Computed values

r2SCAN predicts that Y₃Cu₂BeAl₃ (P6̄2m, No. 189) has a density of 4.76 g/cm³, an energy above competing phases of 23 meV/atom, a cohesive energy of 4.29 eV/atom and a states at Fermi level of 0.34 per eV per atom. PBEsol predicts that AlGa₂P₂As (I4̄m2, No. 119) (remark: without LO-TO splitting) has a highest zone-center phonon of 430 cm⁻¹. GW (G0W0 from PBE) predicts that ordered Si₀.₅Ge₀.₅ (Pmma, No. 51) (-1.5% biaxial strain in (001), no Poisson relaxation) has a calculated band gap of 0.7 eV. In experiments on Si0.5Ge0.5 (alloy, amorphous), the optical gap is 1.45 eV (film, hydrogenated a-Si,Ge:H, about 50 at.% Ge, glow discharge, Tauc plot). HSE06@PBE predicts that rutile-type SiO₂ ([110] axis strained uniaxially by -1%) has a calculated band gap of 7.6 eV. Experimentally, unstrained SiO2 (P42/mnm) has an optical gap of 8.75 eV (single crystal, 290 K, optical absorption threshold). HSE03 gives zinc-blende AlP (110) (F4̄3m, No. 216) (d_slab = 13.5 Å) a surface ionization energy of 6.1 eV. r²SCAN+U gives NaLaCoO₃ (P4/mmm, No. 123) a density of 5.37 g/cm³ and a states at Fermi level of 0.041 per eV per atom. HSE06 gives LiSrBi (P6₃/mmc, No. 194) a magnetic moment of 0.0 μB per atom. r²SCAN+rVV10 gives InTeBr (P2₁/c, No. 14) a density of 5.13 g/cm³, an energy above competing phases of -10 meV/atom and a cohesive energy of 2.90 eV/atom. r²SCAN, from the Fermi surface gives La4As3Te (Cmmm) a mean plasma frequency of 3.22 eV. HSE06 predicts that Y2PbSnO6 (R32) has a calculated smallest direct gap of 2.271 eV. WC gives cubic CsSnBr₃ (Pm3̄m, No. 221) ([110] axis strained uniaxially by -2%) an electron effective mass of 0.12 electron masses. HSE06 gives La₃SnN (Pm3̄m, No. 221) a volume of 27 Å³ per atom. HSE06 predicts that La₃BiO₆ (P3̄m1, No. 164) has a magnetic moment of 0.0 μB per atom. r2SCAN gives Li2BaTa2O7 (I4/mmm) a density of 7.19 g/cm³, an energy above competing phases of 11 meV/atom and a cohesive energy of 6.44 eV/atom. PBEsol predicts that beta-SrCN₂ has a static dielectric constant of 8. MACE-MPA-0 (machine-learned potential) gives Be (P63/mmc) a volume of 8 Å³ per atom. Experiment gives it a volume of 8.11 Å³/atom (diffraction). rSCAN gives a neutral Al vacancy defect (Vac(Al)) (next to 1 As and 3 P) in ordered AlP₀.₅As₀.₅ (R3m, No. 160) (in-plane biaxial strain of -1%, (0001) orientation (pseudocubic {111}), 28-atom simulation cell, elemental phases as reference) (remark: doubtful: it includes the strain energy of another functional's geometry) a formation energy of 5.5 eV. PBEsol predicts that rock-salt CsF has a longitudinal speed of sound in a polycrystal of 2.919 km/s, a transverse speed of sound in a polycrystal of 1.516 km/s and an elastic Debye temperature of 169.6 K. When it is measured, the Debye temperature is 245 K (from measurements near half the Debye temperature). r²SCAN+rVV10 predicts that Hf2O3Se (P21) has a volume of 15 Å³ per atom. r2SCAN predicts that EuPt2 (P63/mmc) has a shear modulus of 54 GPa and a Young's modulus of 144 GPa. AMSET (r²SCAN's bands fitted to HSE06's, with spin-orbit coupling) gives InTiTaO6 (P21/c) a mobility of holes at 300 K by AMSET of 8 cm²/(V s), a Seebeck coefficient with 10¹⁹ holes per cm³ at 300 K by AMSET of 516 μV/K, a conductivity with 10¹⁹ holes per cm³ at 300 K by AMSET of 9 S/cm, a mobility of holes at 300 K by AMSET along the second-best axis of 5 cm²/(V s), a mobility with 10¹⁹ holes per cm³ at 300 K by AMSET of 6 cm²/(V s) and a rate at which polar phonons scatter holes in the pure crystal at 300 K of 42.5 per ps. r²SCAN+rVV10 gives TlAuS₂ (P2/c, No. 13) a magnetic moment of 0.0 μB per atom. PBEsol gives Ti₂InC (P6₃/mmc, No. 194) (-1% biaxial strain parallel to (0001)) a lattice constant a of 3.077 Å, a lattice constant c of 14.10 Å, a density of 6.397 g/cm³, a mean distance to the nearest neighbour of 2.320 Å, a shortest distance from Ti to its first shell of neighbours of 2.095 Å and a longest distance from Ti to its first shell of neighbours of 2.095 Å. Measurements on unstrained Ti2InC (211 MAX phase, hexagonal, P63/mmc) find a = 3.133, c = 14.1 Å (powder, 300 K, synchrotron XRD). Measurements on unstrained Ti2InC (P63/mmc) find a density of 6.2 g/cm³ (theoretical density from lattice parameters). PBEsol predicts that GdC (Fm3̄m, No. 225) has a largest spin moment on one atom of 6.783 μB. HSE06 gives TlMoCl₄ (C2/m, No. 12) a largest atomic moment of 2.03 μB, a magnetisation of 0.00 T and a lead of parallel spins over the best other order of -22 meV per magnetic atom. r2SCAN predicts that AgPb₂CdO₆ (Cmmm, No. 65) has a volume of 14 Å³ per atom. r2SCAN gives TiTc₂Ga (P4/mmm, No. 123) (remark: the magnetic order is undecided) a largest atomic moment of 0.44 μB, a magnetisation of 0.00 T, a size of the spin polarisation at Fermi level of 0.0 % and a lead of parallel spins over the best other order of -2.9 meV per magnetic atom. PBEsol gives In₂AlP₂Sb (I4̄m2, No. 119) a calculated smallest direct gap of 0.379 eV. r²SCAN+rVV10 gives RbAuI₂ (Pa3̄, No. 205) a volume of 42 Å³ per atom. r²SCAN+rVV10 predicts that MgCr₂O₇ (R3̄, No. 148) has a volume of 16 Å³ per atom. r²SCAN+rVV10 gives BaGdCl₅ (C2/c, No. 15) (remark: the magnetic order is undecided) a magnetic moment of 1.0 μB per atom. r2SCAN gives NaPdGe (P2₁3, No. 198) a density of 4.84 g/cm³ and a states at Fermi level of 0.476 per eV per atom.